Computed values

crystal & symmetry & case & experimental value & theory & remark & result \\
\hline
tetragonal potassium manganese fluoride & I4/mcm & - & KMnF3 (Pm-3m): volume = 14.70 Å³/atom (298 K, diffraction) & r²SCAN+U & - & volume 14.6 A^3/atom \\
Y$_{6}$Sb$_{2}$Te$_{3}$Se & C2/m & - & - & DFT-HSE06 & - & calculated SOC-corrected band gap 0.00 eV \\
Sn$_{2}$Ni$_{2}$ScLa & P-3m1 & - & - & DFT-r2SCAN & - & interband ε$_{2}$ averaged over 800–2500 nm 20 \\
Ga$_{2}$AlPAs$_{2}$ & I-4m2 & +2% [100] uniaxial strain & - & DFT-PBEsol & doubtful & static k value 13.4 \\